Simulation summary

| Crystal | Space group | Case | Method | Remark | Result | measured |
|---|---|---|---|---|---|---|
| NiAu$_2$F$_8$ | P2$_1$/c | - | r2SCAN+U shifted to the HSE06 gap | - | index of refraction along b at a wavelength of 589 nm 1.58; refractive index for 589 nm light polarised at an angle of 52° to the a-axis 1.83; index of refraction at 589 nm for light polarized 32° from the c-axis 1.86 | - |
| RbKFeBr$_4$ | P$\bar{1}$ | - | r2SCAN+U+rVV10 | - | separation of the two highest valence bands in the VBM spin channel 0.00 eV | - |
| sodium ferrite | I$\bar{4}$2d | - | r2SCAN+U | - | net spin moment 0.00 μB per atom | NaFeO2 (R-3m): saturation moment per atom = 1.25 μB (in a saturating field, pulsed-field magnetization to 25 T) |
| Cs$_2$CoSiO$_4$ | Cmc2$_1$ | - | r2SCAN+U | - | cesium 5p occupation number per atom 5.9; mean energy of the filled cesium 5p states measured from the valence band edge -7.68 eV; cobalt 3d occupation number per atom 7.2; mean energy of the filled cobalt 3d states measured from the valence band edge -2.55 eV; silicon 3p occupation number per atom 0.9; mean energy of the filled silicon 3p states measured from the valence band edge -4.25 eV | - |
| CuScSb$_2$S$_5$ | Cmc2$_1$ | conduction electrons | r2SCAN+SOC | The undoped crystal's own electrons and holes change the coefficient by 10 μV/K or more up to 10¹⁸ per cm³ at 900 K, and the second set's often at heavier doping and lower temperature too. Those values hang on the gap, and on giving electrons and holes the same relaxation time. r2SCAN usually makes a gap too narrow. HSE06 gives these bands a gap of 1.53 eV | peak thermoelectric power factor per relaxation time at room temperature 6.0 ×10¹⁰ W/(m K² s); peak thermoelectric power factor per relaxation time at 600 K 18 ×10¹⁰ W/(m K² s); peak thermoelectric power factor per relaxation time at 900 K 29 ×10¹⁰ W/(m K² s) | - |
| NbS1.5Se1.5 | P21/m | random alloy | r2SCAN+rVV10 | - | E$_{form}$ -0.88 eV per atom | - |
| (100) PdTe$_5$ surface | P2/m | t$_{film}$ = 10.2 Å | r²SCAN | - | electronic DOS in a window of about ±0.2 eV centered on the Fermi energy 0.543 states/eV per atom | - |
| BaAuSn | P63/mmc | - | GGA-PBEsol | - | mass density 8.161 g/cm3; average nearest-neighbor distance 3.017 Å; unit-cell edge length a 4.694 Å; lattice constant c 9.663 Å; shortest Au nearest-neighbor distance 2.710 Å | - |
| In$_5$NP$_3$As | R3m | - | GGA-PBEsol | - | lowest Γ-point phonon frequency excluding acoustic modes (imaginary reported as negative) 32.55 cm^-1 | - |
| Sr$_2$Au$_2$Al | C2/m | - | r²SCAN | - | Sr 4d projected DOS at the Fermi level (states/eV per Sr atom) 0.70; Au 5d projected DOS at the Fermi level (states/eV per Au atom) 0.082; Al 3p projected DOS at the Fermi level (states/eV per Al atom) 0.95 | - |
| C$_{14}$H$_{24}$Ag$_2$F$_4$O$_4$S$_4$ | P$\bar{1}$ | holes | HSE06+SOC | - | 600 K Seebeck coefficient when doped to 1e+18 carriers per cubic centimeter 710 μV K⁻¹; 600 K Seebeck coefficient when doped to 1e+19 carriers per cubic centimeter 512 μV K⁻¹; 600 K Seebeck coefficient when doped to 1e+20 carriers per cubic centimeter 313 μV K⁻¹; 600 K Seebeck coefficient when doped to 1e+21 carriers per cubic centimeter 112 μV K⁻¹ | - |
| Ba3Ga2O6 | I4/mmm | holes | HSE06+SOC | - | 900 K Seebeck coefficient when doped to 1e+18 carriers per cubic centimeter 782 μV K⁻¹; 900 K Seebeck coefficient when doped to 1e+19 carriers per cubic centimeter 584 μV K⁻¹; 900 K Seebeck coefficient when doped to 1e+20 carriers per cubic centimeter 387 μV K⁻¹; 900 K Seebeck coefficient when doped to 1e+21 carriers per cubic centimeter 204 μV K⁻¹ | - |
| hcp Cd | P63/mmc | - | WC | - | electronic DOS in a window of about ±0.4 eV centered on the Fermi energy 0.239 states/eV per atom | - |
| FeP2O7 | P21 | - | r2SCAN+U | - | separation of the two highest valence bands in the VBM spin channel 0.12 eV | - |
| Ag$_2$BeSnSe$_4$ | I$\bar{4}$ | Sn-site Al, at the allowed chemical potentials that minimize its formation energy | r2SCAN+rVV10 with HSE06 band edges | - | formation energy (E$_F$ = E$_g$/2) 0.18 eV | - |
| V3Cu2 | I4/mmm | - | r²SCAN | - | unit-cell edge length a 3.012 Å; lattice constant c 13.83 Å; mass density 7.411 g/cm3; average nearest-neighbor distance 2.516 Å | - |
| BaCu$_2$CoSe$_4$ | Ama2 | - | r²SCAN | - | mean net atomic charge of Ba from Bader analysis 1.48 e; mean net atomic charge of Cu from Bader analysis 0.44 e; mean net atomic charge of Co from Bader analysis 0.72 e; mean net atomic charge of Se from Bader analysis -0.77 e | - |
| (100) Ho$_4$NiGa$_{12}$ surface | Im$\bar{3}$m | terminated by NiGa$_8$ over Ga | r²SCAN | - | E$_{vac}$ − E$_F$ 4.07 eV | - |
| Ca$_2$Co$_3$Au | R$\bar{3}$m | +2% biaxial strain in (10$\bar{1}$0), no Poisson relaxation | CHGNet 0.3.0 (machine-learned potential) | - | lowest Γ-point phonon frequency excluding acoustic modes (imaginary reported as negative) -119.3 cm^-1 | - |
| Ca$_2$MnTiO$_6$ | P2$_1$/c | T/K = 600 | r2SCAN+U | - | cubic anharmonicity of the forces at classical thermal amplitudes as a percentage of the harmonic term 19; four-phonon scattering as a percentage of all scattering of heat-carrying phonons 14; wave-like tunneling share of κ$_L$ in percent 31 | - |
| V$_2$MoRu | Fm$\bar{3}$m | constrained to the Nb$_2$MoRu lattice | mBEEF | doubtful | average band velocity magnitude at E$_F$ 2.266 10⁵ m/s | - |
| Tl$_6$TeO$_{12}$ | R$\bar{3}$ | temperature: 300 | r²SCAN | without scattering by electrons | κ$_L$ along the highest-κ direction at room temperature (r2SCAN, BTE) 2.92 W m-1 K-1; isotope-pure κ$_{ph}$ at room temperature, averaged over directions (BTE, r2SCAN) 2.88 W m-1 K-1; a-axis lattice thermal conductivity at room temperature (r2SCAN, phonon BTE) 2.92 W m-1 K-1; κ$_L$ along b at room temperature (r2SCAN, phonon BTE) 2.92 W m-1 K-1; c-axis phonon thermal conductivity κ$_{ph}$ at room temperature (Boltzmann transport equation, r²SCAN meta-GGA) 2.80 W m-1 K-1 | - |
| Cu$_2$ZnI$_3$Cl | Cm | - | GFN1-xTB (tight binding) | - | polycrystalline longitudinal sound velocity 3.210 km/s; S-wave velocity of the polycrystalline material 1.669 km/s; Θ$_D$ (elastic) 177.9 K | - |
| FeCo2Ni | P4mm | - | GGA-PBEsol | - | polycrystalline longitudinal sound velocity 6.304 km/s; S-wave velocity of the polycrystalline material 3.410 km/s; Θ$_D$ (elastic) 516.0 K | - |